AgNO3 (space group R-3c)
functional: DFT-PBEsol
average volume per atom: 12.7 Å³/atom
experiment: AgNO3 (Pbca): volume = 12.97 Å³/atom (diffraction)

monoclinic C12H8CuI2N2O4 (space group P21/c)
functional: r2SCAN+rVV10
average volume per atom: 13.1 Å³/atom
experiment: volume = 13.71 Å³/atom (293 K, diffraction)

triclinic LiNp5S8 (space group P1)
functional: DFT-r2SCAN
average volume per atom: 21.8 Å³/atom

monoclinic Pd4Pt5Zn2 (space group C2/m)
functional: DFT-r2SCAN
average volume per atom: 14.8 Å³/atom

orthorhombic AcPrS3 (space group Pnma)
functional: r2SCAN+rVV10
average volume per atom: 25.9 Å³/atom

monoclinic Cs3GdP2S8 (space group P21)
functional: r2SCAN+rVV10
average volume per atom: 28.2 Å³/atom

orthorhombic CoCuS4Ti (space group Imma)
functional: DFT-r2SCAN
average volume per atom: 16.5 Å³/atom

orthorhombic AlPt6Ti5 (space group Cmmm)
functional: DFT-r2SCAN
average volume per atom: 15.2 Å³/atom

W4MoC5 (space group Amm2)
functional: r2SCAN+SOC
average volume per atom: 10.4 Å³/atom

zinc-blende CoN, pressurized to 6 GPa
functional: vdW-DF
average volume per atom: 9.8 Å³/atom

orthorhombic CH7NO (space group Pbca)
functional: r2SCAN+rVV10
average volume per atom: 7.4 Å³/atom
experiment: volume = 8.34 Å³/atom (180 K, diffraction)

rhombohedral NiS
functional: HSE06+D3
remark: D3 may have made this false
average volume per atom: 14.2 Å³/atom
experiment: volume = 14.02 Å³/atom (diffraction)

CsCl-type CoSi (space group Pm-3m), -0.5% uniaxial strain along [001]
functional: DFT-HSE06
average volume per atom: 10.5 Å³/atom

orthorhombic AlCo2Ti2 (space group Immm)
functional: SevenNet-0 (machine-learned potential)
average volume per atom: 13.7 Å³/atom

Ca3Pt4Al4 (space group I-43m)
functional: DFT-r2SCAN
average volume per atom: 20.8 Å³/atom

orthorhombic HgPbSe2 (space group Pnma)
functional: DFT-PBEsol
average volume per atom: 26.9 Å³/atom

orthorhombic AlBa2Si3 (space group Imm2)
functional: BEEF-vdW
average volume per atom: 26.4 Å³/atom

HfZr2N (space group Cmc21)
functional: DFT-r2SCAN
average volume per atom: 17.9 Å³/atom

tetragonal B2In2Ir5Zn (space group P4/mbm)
functional: DFT-r2SCAN
average volume per atom: 13.5 Å³/atom

C40 CrSi2 (space group P6222), -0.5% biaxial strain parallel to (0001)
functional: DFT-PBEsol
average volume per atom: 11.5 Å³/atom
experiment: unstrained CrSi2 (P6422): volume = 12.02 Å³/atom (diffraction)

CuPd4Se (space group C2/m)
functional: DFT-PBEsol
average volume per atom: 14.5 Å³/atom

hexagonal BCNa (space group P63/mmc), +3% biaxial strain parallel to (0001)
functional: TM
average volume per atom: 9.9 Å³/atom

Y3ScMg12 (space group P4/mmm)
functional: DFT-r2SCAN
average volume per atom: 24.7 Å³/atom

orthorhombic Al2Os (space group Pnma)
functional: DFT-HSE06
average volume per atom: 13.9 Å³/atom

tetragonal CdO (space group P42/mnm)
functional: DFT-r2SCAN
average volume per atom: 17.0 Å³/atom
experiment: CdO (Fm-3m): volume = 12.95 Å³/atom (diffraction)

Sr2MgHg3 (space group Cm)
functional: PET-OMat-S (machine-learned potential)
average volume per atom: 29.8 Å³/atom

triclinic Mo4O15Y2 (space group P-1), spin polarization neglected
functional: r2SCAN+U
average volume per atom: 14.9 Å³/atom
experiment: Mo4O15Y2 (P21/c): volume = 15.79 Å³/atom (293 K, diffraction)

rhombohedral Hg4MgS4Se (space group R3m)
functional: PBEsol+D3(BJ)
average volume per atom: 25.1 Å³/atom

full-Heusler Ga2LiRh
functional: DFT-r2SCAN
average volume per atom: 13.6 Å³/atom
experiment: volume = 13.55 Å³/atom (diffraction)

kesterite Cu2Se4SnZn
functional: PET-OMat-S (machine-learned potential)
average volume per atom: 23.9 Å³/atom
experiment: Cu2Se4SnZn (I-42m): volume = 22.93 Å³/atom (diffraction)

Pd4Al3Ge (space group R3)
functional: DFT-r2SCAN
average volume per atom: 14.6 Å³/atom

hexagonal NdPd2Sb (space group P63/mcm), spin polarization neglected
functional: r2SCAN+rVV10
average volume per atom: 20.7 Å³/atom